Measurements on Pd2USi2 (I4/mmm) find a = 4.097 Å. Pd2USi2 [I4/mmm] was studied in PBEsol, where its length of lattice vector a equals 3.996 Å, its c-axis lattice parameter equals 10.25 Å, its ρ equals 10.29 g cm⁻³ and its average nearest-neighbour interatomic distance equals 2.505 Å.
A thin (110)-oriented layer of CuIr (t_film ≈ 8 Å, surface ∥ parent {110}_tet, Ag replacing the outermost Cu) was studied in LDA, where its calculated band gap equals 0.00 eV.
Within r²SCAN, Ga3Pt4MnY2 [P-4m2] is found to have a mean Y Bader volume of 15.4 Å^3, a mean Mn Bader volume of 12.6 Å^3, a mean Pt Bader volume of 24.3 Å^3 and a mean Ga Bader volume of 14.1 Å^3.
Within r²SCAN shifted to the HSE06 gap, GaInCu2S4 [I-42m] is found to have a real part of the refractive index at 589 nm with the electric field perpendicular to c of 2.74 and an index of refraction along c at a wavelength of 589 nm of 2.90.
Within r²SCAN+rVV10, Ni11Ge2Te4 [P4mm] is found to have a total DOS at the Fermi energy calculated with SOC of 0.51 per eV per atom.
Pb3Th [Pm-3m] was studied in r²SCAN, where its enthalpy of formation equals -0.32 eV per atom.
ZnSeO3 [Pbca] (calculated at 300 K) was studied in r²SCAN, where its lattice thermal conductivity κ_L of an individual 100 nm crystallite along the a axis equals 2.4 W/m-K, its lattice thermal conductivity κ_L of an individual 100 nm crystallite along the b axis equals 2.0 W/m-K and its lattice thermal conductivity along the c axis within a single 100 nm grain equals 1.2 W/m-K.
Within r²SCAN+rVV10, Ga2PtI4Br4 [C2/m] is found to have an enthalpy of formation of -0.61 eV per atom.
Within r²SCAN+U, NiTe2O5 [Pnma] is found to have a total magnetic moment per atom of 0.00 μB/atom.
a film of rhombohedral KHoS2 (0001) on orthorhombic AgCuS (100) was studied in r²SCAN+rVV10, where its work of separation equals 0.638 J/m2, its d_min (film–substrate) equals 2.48 Å and its interface dipole barrier equals -3.31 eV.
IrGaScFeO6 [P31m] was studied in r²SCAN, where its stabilisation energy of the lowest-energy order found (collinear or non-collinear) with respect to the candidate's own magnetic order equals 13.8 meV per magnetic atom, its stabilisation energy of non-collinear magnetic order at fixed crystal structure equals 22.2 meV per magnetic atom, its angle between the nearest non-collinear spins equals 120 degrees, its energy lowering from the most stable collinear to a non-collinear spin structure equals 13.8 meV per magnetic atom, its noncoplanar stabilization energy relative to the most stable coplanar or collinear spin configuration equals 0.0 meV per magnetic atom and its ΔE = E(FM) − E(lowest order, noncollinear included) equals 284 meV per magnetic atom.
WMoO6 [R3m] (-1.5% biaxial strain in the (0001) plane) was studied in r²SCAN0, where its calculated band gap equals 4.28 eV.
Within r²SCAN, Co3ScB [Pm-3m] is found to have a CIELAB lightness L* of 78, a CIELAB a* of -2, a b* value of 3 and a CIELAB chroma C* of 3.
Within r²SCAN, RhRuCa2Si2 [P-4m2] is found to have a bulk elastic modulus of 79 GPa.
Within r²SCAN, Rh3FeMn2Sb2 [P-4m2] is found to have a maximum atomic magnetic moment μ_max of 3.85 Bohr magnetons, a saturation magnetization of 1.08 T, a magnitude of the spin polarisation P at the Fermi energy of 80 % and an energy of the lowest non-ferromagnetic order relative to the ferromagnetic state of 81 meV per magnetic atom.
P63/mmc NiAs(10-10) on R-3m Sb(0001) was studied in r²SCAN+rVV10, where its work of separation equals 0.67 J/m2, its d_min (film–substrate) equals 2.74 Å and its work function difference (NiAs minus Sb) equals 0.78 eV.
Within r²SCAN, Ga3V [I4/mmm] is found to have a wavelength of the reflectance dip of 400 nm and a dip reflectivity R_dip of 51 %.
SnNa2GeBr6 [R3] was studied in r²SCAN+rVV10, where its density-of-states mass of conduction electrons equals 4.0 mₑ, its N_c at 300 K equals 2e+20 cm^-3, its energy separation between the two lowest conduction bands equals 0.00 eV, its m_h equals 0.65 mₑ, its valence band DOS mass equals 0.62 mₑ and its effective density of states in the valence band at 300 K equals 1.2e+19 cm^-3.
YAu2InSe5 [P-1] was studied in r²SCAN+rVV10, where its average volume per atom equals 27.6 Å3/atom.
Within LDA, BaPdO3 [C2/m] is found to have an energy per atom referenced to the P63mc structure of 0.19 meV atom⁻¹.
Within r²SCAN+U, UBa2F8 [I4/mmm] is found to have a uranium site moment of 1.71 Bohr magnetons.
α-rhombohedral B was studied in r²SCAN, where its energy separation between the two highest valence bands equals 1.81 eV.
Ba3Bi2FeO9 [P-3m1] (at 300 K) was studied in r²SCAN+U, where its cubic force at classical thermal amplitudes (% of harmonic) equals 18, its percentage contribution of four-phonon processes to the scattering of heat-carrying phonons equals 18 and its percentage contribution of tunneling to thermal conductivity equals 27.
The (110) surface of V3Sn [Cmcm] (ending in Sn over V) was studied in r²SCAN, where its average surface stress (f_xx + f_yy)/2 (positive in tension) equals 1.1 N/m.